Simulation summary

[r²SCAN+rVV10, with faces that a learned potential relaxed and DFT didn't] KLiZnGeP4 (I-4), face: (0 0 1): nanoparticle formation energy ΔEf at a size of 5 nm, using slab models relaxed only with a machine-learned interatomic potential = -0.301 eV atom⁻¹
[r²SCAN+rVV10] Sc2Y3Sb3 (#193): plasma frequency ωp = 2.35 eV, root-mean-square Fermi velocity = 3.05 ×10⁵ m/s, ρ0λ product = 29.7 ×10⁻¹⁶ Ω m², plasma frequency along the direction where it is lowest = 2.03 eV, largest principal plasma frequency = 2.90 eV, ρλ product along the best axis = 20.5 ×10⁻¹⁶ Ω m²
[HSE06 hybrid DFT] Cu2Si0.5Ge0.5Se3 (#9), random alloy: calculated energy gap = 0.8 eV
[r²SCAN+SOC] CrI3 (R-3): m_orb(Cr) for M ∥ c = 0.057 μ_B, orbital moment per Cr atom (M ∥ a) = 0.054 μ_B
[r2SCAN meta-GGA] ZnAgCa3 (#11): calculated energy gap = 0.0 eV
[HSE06 hybrid DFT] CdHgZn2S4 (Cm), at 4 GPa: lowest q = 0 optical phonon frequency ν_opt (minus sign if imaginary) = 26.62 cm^-1
[MVS] Hf4SiP (P4/mcc), (101) surface, 6.0 Å film: electron work function = 3.3 eV
[r2SCAN meta-GGA] AgCo2Y6 (#71): first-neighbor distance r(Co–Co) = 2.18 angstrom, dNN(Y–Co) = 2.76 angstrom, dNN(Y–Ag) = 3.05 angstrom
[r²SCAN+SOC] BiScTeO6 (P-31c), holes: (PF/τ)_max (300 K, abs(S) ≥ 100 μV/K) = 3.1 ×10¹⁰ W/(m K² s)
[evGW0] CsSc(SeO3)2 (Pnma), on the r2SCAN structure: calculated min. direct gap = 7.64 eV [expt.: optical gap 5.2 eV (298 K, UV-vis diffuse reflectance)]
[r²SCANh] La2Ca3SrSb2O12 (#1): calculated min. direct gap = 5.88 eV, density = 5.55 g/cm3, energy relative to competing phases = -16 meV per atom
[r2SCAN meta-GGA] YbAlPO (Pmc21): per-atom electron population of the occupied Yb(5d) states = 1.2, occupied Yb 5d band center relative to the valence band maximum = -5.49 eV, per-atom electron population of the occupied Yb(4f) states = 13.8, occupied Yb 4f band center relative to the valence band maximum = -0.18 eV, per-atom electron population of the occupied Al(3p) states = 1.2, occupied Al 3p band center relative to the valence band maximum = -6.73 eV
[r²SCAN+rVV10 with HSE06 band edges] C8H12Br2O4 (P21/c), F on O's site, site 4e at 0.45 0.14 0.26: N_unpaired (q = +1) = 0.00, N_unpaired (q = 0) = 1, N_unpaired (q = -1) = 0.00
[r²SCAN+U] Ba2NiO6H6 (#14): dNN(O–H) = 0.97 angstrom, dNN(Ni–O) = 2.05 angstrom, dNN(Ba–O) = 2.68 angstrom
[r2SCAN meta-GGA] Ru2GdCe2 (#15): Ru NQCC (absolute value) = 167 MHz, highest-frequency Ru NQR line = 46.3 MHz
[r2SCAN meta-GGA] ZnSnN2 (P3m1): modulus of rigidity (G) = 75 GPa, elastic modulus (E) = 198 GPa
[HSE06 hybrid DFT] BaSe3 (P-421m), F on Se's site, site 4e at 0.19 0.69 0.48: transition level ε(+/0) measured from the VBM = 0.59 eV, donor ionization energy (+/0) = 1.32 eV, acceptor ionization energy (0/−) = 0.68 eV, transition level ε(0/−) measured down from the CBM = 1.23 eV
[r²SCAN+rVV10] CdIBr (#156): energy above hull (E_hull) = 16 meV per atom, E_coh per atom = 2.28 eV atom⁻¹, density = 5.47 g/cm3, formation energy E_f calculated with spin–orbit coupling (SOC) = -0.854 eV atom⁻¹
[r²SCAN+SOC] NiZnY2O6 (#148): spin-orbit-induced spin splitting in the valence band = 0.00 meV, valence-band linear Rashba/Dresselhaus spin-splitting coefficient = 0.00 eV Å, conduction-band spin splitting = 0.00 meV, spin-splitting strength α in the conduction band = 0.00 eV Å
[r2SCAN meta-GGA] GdK2F5 (#62): energy above hull (E_hull) = 0.0 meV per atom, E_coh per atom = 4.98 eV atom⁻¹, density = 4.21 g/cm3
[DFT-LDA] ScBiSb2Se6 (Cm), sheet, 1 layer: cleavage energy = 0.3 J m⁻²
[r²SCAN+U] PuPdCuO6 (#2): energy above hull (E_hull) = 108 meV per atom, density = 7.91 g/cm3, formation energy E_f calculated with spin–orbit coupling (SOC) = -1.540 eV atom⁻¹
[HSE06 hybrid DFT] CrBeRbTe3 (#63): calculated energy gap = 0.0 eV
[r2SCAN meta-GGA] AgAu2RhMg4 (#166), substitutional Ca impurity at the Mg site (Ca_Mg) (next to 3 Ag, 4 Au, 6 Mg and 1 Rh), 1 in 16: density of states N(E) averaged over approximately EF ± 0.4 eV = 0.329 states/eV per atom
[sX-LDA] cadmium diarsenide (CdAs2) (#98), +2% biaxial strain in the (110) plane: strong-absorption onset (α = 10 μm⁻¹) = 1.751 eV, reflectance at 589 nm = 43.94 %, index of refraction at 589 nm = 4.664, imaginary part of the refractive index at 589 nm = 1.093, index of refraction at 193 nm = 1.220, imaginary part of the refractive index at 193 nm = 2.186
[r2SCAN meta-GGA] (001)-oriented Sn3Sr4O10 surface (#139), O-terminated, with Sr beneath, from the bulk band edges: surface ionisation energy = 4.7 eV
[DFT-LDA] YSi2 (P6/mmm), +2.25% shear strain between [1-100] and [11-20] (remark: doubtful: the k-mesh, or the interpolation on it, may be too coarse): E_strained − E_unstrained = -1.183 meV per atom, shearing stress (τ) = -0.588 GPa
[evGW@r²SCAN] AlCdAgTe3 (#8): calculated energy gap = 1.6 eV
[r2SCAN meta-GGA] AuPd3Fe (#15): PDOS(EF) of iron 3d orbitals per eV per atom of Fe = 0.85, PDOS(EF) of palladium 4d orbitals per eV per atom of Pd = 0.39, PDOS(EF) of gold 5d orbitals per eV per atom of Au = 0.15
[r2SCAN meta-GGA] TiNiAgS3 (#11): PDOS(EF) of silver 4d orbitals per eV per atom of Ag = 0.061, PDOS(EF) of nickel 3d orbitals per eV per atom of Ni = 1.39, PDOS(EF) of titanium 3d orbitals per eV per atom of Ti = 0.31, PDOS(EF) of sulfur 3p orbitals per eV per atom of S = 0.24
[r²SCAN+rVV10] Np2H2Br3Cl (#156): density of states effective mass for electrons = 18 m_0, conduction band effective density of states Nc at 300 K = 2e+21 cm⁻³, gap to the next-higher conduction band in the same spin channel = 0.00 eV, energy separation to the opposite-spin conduction band minimum = 0.04 eV, hole effective mass mh* = 38 m_0, hole density-of-states effective mass = 14 m_0
[r2SCAN meta-GGA] In2YbP2 (#166): interband contribution to ε2 at 3 eV = 11, interband contribution to ε2 at 5 eV = 12